DFT results

r2SCAN+rVV10 predicts that VW4Se10 (space group #160) has a shortest V–Se bond length of 2.48 Å and a shortest W–Se bond length of 2.53 Å. r²SCAN predicts that Sb4As2SeS2 (space group #12) (remark: doubtful: it relaxed to a cell whose proportions differ from the given one's by over 8%) has a N(E) within ~0.4 eV of E_F of 0.144 states/eV per atom. r2SCAN+rVV10 gives ordered GeTe0.8Se0.2 (space group #139) an incompressibility K of 56.5 GPa. Experiment gives GeTe0.8Se0.2 (alloy, R3m) a bulk modulus of 45 GPa (synchrotron powder XRD in a diamond anvil cell). HSE predicts that the V_O–V_O center in B4 zinc oxide (remark: v_O–v_O(+4) may not be converged) has an E_b ((V_O-V_O)⁺⁴ formed from V_O⁺² + V_O⁺², isolated defects minus complex) of -1.50 eV. r2SCAN+U gives CoThF6 (space group #148) a magnitude of m_s(Co) with SOC of 2.65 Bohr magnetons and a net spin magnetisation including spin-orbit coupling of 3.00 μB per formula unit. r²SCAN gives Ag2In2GeS6 (space group Cc) a shortest Ge–S bond length of 2.20 Å, a shortest In–S bond length of 2.48 Å and a shortest Ag–S bond length of 2.56 Å. r2SCAN+rVV10 with HSE06 band edges predicts that the point defect O_Br in Ta3SBr7 (space group #8) (Wyck. 4b, frac. coords. 0.18 0.25 0.27) has a zero-phonon line (ZPL) for hole capture at q = -1 of 1.25 eV, a structural relaxation energy after a defect of charge -1 captures a hole of 0.29 eV, an average phonon energy ⟨ħω⟩ for hole trapping at a defect of charge -1 of 39 meV, a lower bound to the Huang-Rhys S factor for hole capture at a centre in charge state -1 of 7.3, a classical hole capture barrier (q = -1) of 0.81 eV and a PL band maximum ħω_max for radiative capture of a VBM hole in charge state -1 of 0.97 eV. HSE predicts that BeAl2SiN4 (space group #121) has a phonon thermal conductivity κ_ph at 300 K in the best heat-conducting direction, calculated with HSE06 of 126.75 W m-1 K-1. r²SCAN predicts that LaPd5Ge2 (space group #71) has a 44 component of the elastic stiffness tensor in Voigt notation of 29.0 GPa, a 55 component of the elastic stiffness tensor in Voigt notation of 62.4 GPa and a 66 component of the elastic stiffness tensor in Voigt notation of 40.9 GPa. r²SCAN predicts that Er2Pd3Ga5 (space group Cmc21) has a shear modulus G of 34 GPa and a Young's modulus of 93 GPa. HSE gives KAgCu2Cl4 (space group #23) a theoretical bandgap energy of 3.1 eV. r²SCAN predicts that Mg2Pd2Au (space group #36) has an absorptive part of the interband relative permittivity at 3 eV of 8.7 and an absorptive part of the interband relative permittivity at 5 eV of 4.0. HSE predicts that BaZrCu (space group P4/nmm) (on the lattice of BaZrPt) has a theoretical bandgap energy of 0.0 eV. HSE06+SOC gives electron transport in K2Zr(BO3)2 (space group #166) a Seebeck coefficient α for a doping density of 1e+18/cm³ at 600 K of -596 uV/K, a Seebeck coefficient α for a doping density of 1e+19/cm³ at 600 K of -398 uV/K, a Seebeck coefficient α for a doping density of 1e+20/cm³ at 600 K of -209 uV/K and a Seebeck coefficient α for a doping density of 1e+21/cm³ at 600 K of -69 uV/K. r²SCAN predicts that Rh3PdSn2 (space group Pmc21) has a ΔH_f of -0.4 eV/atom. r2SCAN+rVV10 gives C11H16Cl2CuN4 (space group #2) a 44 component of the elastic stiffness tensor in Voigt notation of 13.5 GPa, a 55 component of the elastic stiffness tensor in Voigt notation of 6.4 GPa, a 66 component of the elastic stiffness tensor in Voigt notation of 6.3 GPa, a 14 component of the elastic stiffness tensor in Voigt notation of -3.4 GPa, a 15 component of the elastic stiffness tensor in Voigt notation of 2.4 GPa and a 16 component of the elastic stiffness tensor in Voigt notation of -3.2 GPa. GGA-PBEsol predicts that double perovskite Cs2InBiCl6 has a wavenumber of the lowest-lying optical phonon at the Brillouin zone centre (negative if imaginary) of -40.46 cm⁻¹. r2SCAN+rVV10 gives the Pnnm RuSb2 (101)/P42/mnm FeF2 (110) interface a work of separation of 0.91 J/m^2, a d_min (film–substrate) of 2.30 Å and an interface dipole Δ of -0.06 eV. r²SCAN predicts that FePa2S6 (space group P21/c) has a magnitude of m_s(Fe) with SOC of 3.32 Bohr magnetons. r²SCAN predicts that BaGeTeO6 (space group #188) has an average QTAIM atomic volume of Ba of 25.9 Å3, an average QTAIM atomic volume of Ge of 6.2 Å3, an average QTAIM atomic volume of Te of 8.7 Å3 and an average QTAIM atomic volume of O of 15.1 Å3. GGA-PBEsol predicts that Cd6Zn2Se5Te3 (space group #156) has a wavenumber of the lowest-lying optical phonon at the Brillouin zone centre (negative if imaginary) of 15.93 cm⁻¹. HSEsol predicts that β-HfB2O5 has a rigidity modulus μ of the isotropic aggregate of 154 GPa, an E_iso of 383 GPa, an isotropic Poisson ratio ν of 0.245, an elastic stiffness coefficient c11 of 435 GPa, an elastic stiffness coefficient c12 of 155 GPa and an elastic stiffness coefficient c13 of 117 GPa. HSE06+SOC predicts that p-type transport in Ta3O6N (space group #8) has a maximum power factor per unit relaxation time (PF/τ) at 300 K of 6.7 ×10¹⁰ W/(m K² s), a maximum power factor per unit relaxation time (PF/τ) at 600 K of 7.4 ×10¹⁰ W/(m K² s) and a maximum power factor per unit relaxation time (PF/τ) at 900 K of 8.0 ×10¹⁰ W/(m K² s). r²SCAN gives Y2(SeO3)3 (yttrium selenite) (space group #2) a conduction-band effective mass 29° off the bc-plane normal of 1.4 m0, an electron effective mass at 23° from the normal to the ac plane of 2.0 m0 and an effective mass of electrons at an angle of 9° to [011] of 4.9 m0.